Experimentally, Cr (Im-3m) has a C44 of 100 GPa (bcc, single crystal, 300 K, adiabatic), a Poisson's ratio of 0.21 (293 K), a longitudinal speed of sound of 6.608 km/s (polycrystal, 293 K), a transverse speed of sound of 4005 m/s, or 4.005 km/s (293 K) and a Debye temperature of 630 K (bcc). GGA-PBEsol predicts that bcc chromium metal has a single-crystal elastic constant C44 of 101.4 GPa, a Poisson's ratio (Voigt–Reuss–Hill average) of 0.301, an aggregate compressional wave velocity V_P of 7.677 km/s, a v_t (polycrystal) of 4.093 km/s and a Debye temperature derived from elastic moduli of 609.9 K.
As measured, Ir (Fm-3m) has a C44 of 270 GPa (0 K), a Poisson's ratio of 0.26 (fcc, 293 K), a longitudinal speed of sound of 5285 m/s (polycrystal, 293 K), a transverse speed of sound of 3050 m/s (fcc) and a Debye temperature of 425 K (A1). GGA-PBEsol predicts that fcc Ir (Fm-3m) has a single-crystal elastic constant C44 of 283.7 GPa, a Poisson's ratio (Voigt–Reuss–Hill average) of 0.241, an aggregate compressional wave velocity V_P of 5.617 km/s, a v_t (polycrystal) of 3.281 km/s and a Debye temperature derived from elastic moduli of 448.5 K.
PET-OMAD-S (machine-learned potential) predicts that rhombohedral B1 Lu1 S3 (No. 167) has a single-crystal elastic constant C44 of 25.49 GPa, a Poisson's ratio (Voigt–Reuss–Hill average) of 0.340, an aggregate compressional wave velocity V_P of 4.526 km/s, a v_t (polycrystal) of 2.229 km/s and a Debye temperature derived from elastic moduli of 271.9 K.
GGA-PBEsol predicts that rhombohedral Cd2 S1 Te1 (No. 160) has a single-crystal elastic constant C44 of 12.51 GPa, a Poisson's ratio (Voigt–Reuss–Hill average) of 0.360, an aggregate compressional wave velocity V_P of 3.554 km/s, a v_t (polycrystal) of 1.661 km/s and a Debye temperature derived from elastic moduli of 180.7 K.
PET-OMAD-S (machine-learned potential) predicts that TaNbC2 (R-3m) has a single-crystal elastic constant C44 of 186.9 GPa, a Poisson's ratio (Voigt–Reuss–Hill average) of 0.287, an aggregate compressional wave velocity V_P of 6.540 km/s, a v_t (polycrystal) of 3.572 km/s and a Debye temperature derived from elastic moduli of 533.5 K.
MACE-MPA-0 (machine-learned potential) gives TiTaC2 (P4/mmm) a single-crystal elastic constant C44 of 200.8 GPa, a Poisson's ratio (Voigt–Reuss–Hill average) of 0.217, an aggregate compressional wave velocity V_P of 7.952 km/s, a v_t (polycrystal) of 4.781 km/s and a Debye temperature derived from elastic moduli of 715.1 K.
PET-OMAD-S (machine-learned potential) predicts that In2GaSb3 (I-4m2) has a single-crystal elastic constant C44 of 29.81 GPa, a Poisson's ratio (Voigt–Reuss–Hill average) of 0.286, a Vickers hardness (empirical model) of 3.342 GPa, an aggregate compressional wave velocity V_P of 3.612 km/s, a v_t (polycrystal) of 1.978 km/s and a Debye temperature derived from elastic moduli of 205.7 K.
GGA-PBEsol gives LiRuGa2 (Fm-3m) a single-crystal elastic constant C44 of 95.68 GPa and a Poisson's ratio (Voigt–Reuss–Hill average) of 0.338.
Experimentally, Bi (R-3m) at ambient pressure has a Poisson's ratio of 0.33 (polycrystal, 295 K), a longitudinal speed of sound of 2200 m/s (polycrystal), a transverse speed of sound of 1.1 km/s (293 K, isotropic solid) and a Debye temperature of 117 K (calorimetric). Experimentally, Bi (trigonal, R-3m) at ambient pressure has a C44 of 11.5 GPa (single crystal, 298 K). PET-OMAD-S (machine-learned potential) predicts that alpha-bismuth (at 1 GPa) has a single-crystal elastic constant C44 of 19.32 GPa, a Poisson's ratio (Voigt–Reuss–Hill average) of 0.328, an aggregate compressional wave velocity V_P of 2.389 km/s, a v_t (polycrystal) of 1.208 km/s and a Debye temperature derived from elastic moduli of 125.2 K.
GGA-PBEsol predicts that tetragonal Al2 Ti1 W1 (No. 123) has a single-crystal elastic constant C44 of 112.0 GPa, a ħω_p (directional average) of 5.002 eV, an in-plane Drude plasma frequency of 4.758 eV, a free-carrier plasma energy in the c direction of 5.459 eV, a directionally averaged resistivity–mean free path product of 10.65 10⁻¹⁶ Ω m² and a bulk resistivity × MFP, basal plane of 11.12 10⁻¹⁶ Ω m².
SevenNet-0 (machine-learned potential) gives tetragonal Cd2 Mg1 O4 Zn1 (No. 115) (SL with (m, n) = (1, 1)) a single-crystal elastic constant C44 of 42.92 GPa, a Poisson's ratio (Voigt–Reuss–Hill average) of 0.378, an aggregate compressional wave velocity V_P of 5.198 km/s, a v_t (polycrystal) of 2.303 km/s and a Debye temperature derived from elastic moduli of 316.9 K.
PET-OMAD-S (machine-learned potential) predicts that defect chalcopyrite ZnGa2Se4 (I-4) has a single-crystal elastic constant C44 of 37.34 GPa, a highest Gamma-point phonon wavenumber of the calculated cell of 253.3 cm⁻¹, a Poisson's ratio (Voigt–Reuss–Hill average) of 0.230, an aggregate compressional wave velocity V_P of 3.820 km/s, a v_t (polycrystal) of 2.263 km/s and a Debye temperature derived from elastic moduli of 260.5 K.